{"formula": "KZn4Sb3O12", "sg": "R3", "xc": "DFT-r2SCAN", "elastic constant (C11) [GPa]": 199, "elastic constant (C12) [GPa]": 103, "elastic constant (C13) [GPa]": 84.2, "elastic constant (C33) [GPa]": 206, "elastic constant (C44) [GPa]": 54.3, "elastic constant (C14) [GPa]": -2.7}
{"formula": "CaSe2", "sg": "I4/mcm", "case": "at 600 K", "xc": "DFT-r2SCAN", "frequency below which heat is carried (50%) [cm-1]": 62, "frequency below which heat is carried (90%) [cm-1]": 127}
{"formula": "LaYbSeS2", "sg": "Cmc21", "xc": "DFT-HSE06", "remark": "doubtful: it includes the strain energy of another functional's geometry", "energy of mixing from LaYbS3 and LaYbSe3 in the Cmcm structure [meV/atom]": -11.43}
{"formula": "Ca3Pd2P4", "sg": "C2/m, no. 12", "case": "(010) surface, terminated by Ca3Pd2P4 over Ca3Pd2P4", "xc": "DFT-r2SCAN", "outer atoms move out from slab middle (Pd) [Å]": -0.22}
{"formula": "hexagonal LaCl3", "xc": "r2SCAN+rVV10", "bulk modulus [GPa]": 38, "lab value": "bulk modulus = 30.1 GPa"}
{"formula": "In5SnSb3Te", "sg": "P1", "case": "(203) surface", "xc": "DFT-r2SCAN", "surface energy [J/m2]": 0.43}
{"formula": "AgIr7", "sg": "P4/mmm, no. 123", "case": "-0.5% biaxial strain in the (110) plane", "xc": "PET-OMat-S (machine-learned potential)", "energy relative to the unstrained cell [meV/atom]": 1.046, "mean in-plane stress, positive in tension [GPa]": -2.281}
{"formula": "WRu3", "sg": "P63/mmc, no. 194", "xc": "DFT-r2SCAN", "formation energy [eV/atom]": -0.05}
{"formula": "C16H6N4O4", "sg": "P21", "case": "at 1.5 GPa", "xc": "HSE06+D3(BJ)", "lowest optical phonon at the zone centre (negative if imaginary) [cm⁻¹]": 31.49}
{"formula": "Mg2Pd3Au4", "sg": "C2/m, no. 12", "xc": "DFT-r2SCAN", "plasma frequency [eV]": 6.02, "rms Fermi velocity [×10⁵ m/s]": 8.64, "resistivity times mean free path [×10⁻¹⁶ Ω m²]": 12.2, "lowest plasma frequency [eV]": 5.63, "highest plasma frequency [eV]": 6.30, "resistivity times mean free path along best axis [×10⁻¹⁶ Ω m²]": 11.2}
{"formula": "Ca3Ag3In8", "sg": "Immm, no. 71", "xc": "DFT-r2SCAN", "width of hyperbolic range [eV]": 0.00, "mean interband ε2 from 800 to 2500 nm": 40}
{"formula": "Ti5VIr2", "sg": "P-4m2", "xc": "r2SCAN + SOC", "orbital moments (spins along c, V) [μB]": -0.017}
{"formula": "Li2ZrF6", "sg": "C2/c, no. 15", "xc": "r2SCAN shifted to the HSE06 gap", "refractive index at 589 nm (at 47° from a)": 1.53, "refractive index at 589 nm (along b)": 1.54, "refractive index at 589 nm (at 23° from c)": 1.57}
{"formula": "La2MnAgAs2O2", "sg": "P-4m2, no. 115", "xc": "DFT-r2SCAN", "electrons per atom (filled shells, O 2p)": 4.7, "band centre from the Fermi level (filled shells, O 2p) [eV]": -3.64}
{"formula": "Ba2YHO3", "sg": "P4/nmm, no. 129", "case": "H vacancy", "xc": "r2SCAN with HSE06 band edges", "unpaired electrons (charge +1)": 0.00, "unpaired electrons (charge 0)": 1, "unpaired electrons (charge -1)": 0.00}
{"formula": "In4AlP3As2", "sg": "R3m, no. 160", "xc": "PET-MAD-S 1.6 (machine-learned potential)", "elastic constant C44 [GPa]": 26.60, "Poisson's ratio (Hill average)": 0.296, "Vickers hardness (empirical estimate) [GPa]": 4.569, "longitudinal speed of sound in a polycrystal [km/s]": 4.702, "transverse speed of sound in a polycrystal [km/s]": 2.533, "elastic Debye temperature [K]": 285.4}
{"formula": "Ge", "case": "Zn migration by the interstitial mechanism, diamond-cubic, charge +2", "xc": "RPA+ on r2SCAN's orbitals", "migration barrier (in all three dimensions) [eV]": 0.23}
{"formula": "CsCmTe4", "sg": "P4/nbm", "xc": "r2SCAN+rVV10", "theoretical least direct gap [eV]": 0.72}
{"formula": "SnGeMnTe4", "sg": "Cm, no. 8", "xc": "DFT-r2SCAN", "mean distance from Sn to its 6 nearest neighbours [Å]": 3.068, "mean distance from Ge to its 6 nearest neighbours [Å]": 3.013}
{"formula": "Al2O3", "sg": "Pnma, no. 62", "xc": "HSE06+BSE", "binding energy of the lowest direct exciton [eV]": 0.805, "energy of the lowest bright exciton [eV]": 4.692, "refractive index at 589 nm with excitons": 1.708, "lab value": "Al2O3 (R-3c): exciton binding = 0.13 eV (from a model of the critical points, by vacuum ultraviolet spectroscopy); Al2O3 (corundum, R-3c): refractive index = 1.76 (average value)"}
{"formula": "MoS2", "case": "Cl migration by the interstitial mechanism, bulk 2H, charge -1", "xc": "DFT-r2SCAN", "remark": "r2SCAN's barrier changed by -0.26 eV from the smaller supercell to the larger, so it may not be converged in the cell's size; this method missed its lab check", "migration barrier (within the (0 0 1) plane) [eV]": 1.15}
{"formula": "FrCoAmS3", "sg": "Cmcm, no. 63", "xc": "DFT-HSE06", "theoretical band gap [eV]": 0.71}
{"formula": "Pd2AgZn2", "sg": "P4/mbm, no. 127", "xc": "DFT-r2SCAN", "unscreened plasma energy of free electrons [eV]": 6.35, "least unscreened plasma energy over polarisations [eV]": 6.27, "plasmonic quality −ε1/ε2 at 633 nm": 0.59, "sunlight absorbed by an opaque piece [%]": 32, "daylight through a 10 nm film [%]": 36, "width of hyperbolic range [eV]": 0.00}
{"formula": "Sr8RhPdAu2", "sg": "P2/m", "xc": "DFT-r2SCAN", "plasma frequency [eV]": 2.16, "rms Fermi velocity [×10⁵ m/s]": 3.31, "resistivity times mean free path [×10⁻¹⁶ Ω m²]": 38.7, "lowest plasma frequency [eV]": 1.89, "highest plasma frequency [eV]": 2.53, "resistivity times mean free path along best axis [×10⁻¹⁶ Ω m²]": 28.1}
{"formula": "Fr2KLaF6", "sg": "Fm-3m, no. 225", "xc": "DFT-r2SCAN", "formation energy [eV/atom]": -3.50}
{"formula": "Tl2MnCrBr6", "sg": "I4/m, no. 87", "xc": "DFT-HSE06", "theoretical band gap [eV]": 2.72}
{"formula": "CdIn4As4Se", "sg": "R3m, no. 160", "case": "(11-26) surface", "xc": "r2SCAN+rVV10", "surface energy [J/m2]": 0.84}
{"formula": "C2/m NbAs2(001)/Fm-3m Li2Se(110) interface", "xc": "r2SCAN+rVV10", "shortest distance across [Å]": 2.61, "interface dipole [eV]": 0.654}
{"formula": "CoCrCl6", "sg": "C2, no. 5", "xc": "r2SCAN+U+rVV10", "mean electron effective mass [m_e]": 5.40}
{"formula": "PdSn3O8", "sg": "Cmmm", "xc": "DFT-HSE06", "theoretical least direct gap [eV]": 2.44, "theoretical band gap with spin-orbit coupling [eV]": 2.44, "density [g/cm³]": 7.03, "energy above competing phases [meV/atom]": 51}
{"formula": "Y5BTe2", "sg": "Pbam", "xc": "r2SCAN+rVV10", "states at the Fermi level [per eV per atom]": 0.59}
{"formula": "Ba2ScGeS5", "sg": "Cmc21, no. 36", "xc": "r2SCAN+rVV10", "elastic constant (C44) [GPa]": 19.1, "elastic constant (C55) [GPa]": 33.9, "elastic constant (C66) [GPa]": 32.4}